Reported measurements

- C12H14Cl2N2Pd (P-1, 31 atoms per cell, 100 K, diffraction): volume of the conventional unit cell (lab-measured) 325.3 Å³, or 10.49 Å³ per atom
- IrW (Pmma, Z = 2, diffraction): volume of the conventional unit cell (lab-measured) 59.12 Å³, or 14.78 Å³ per atom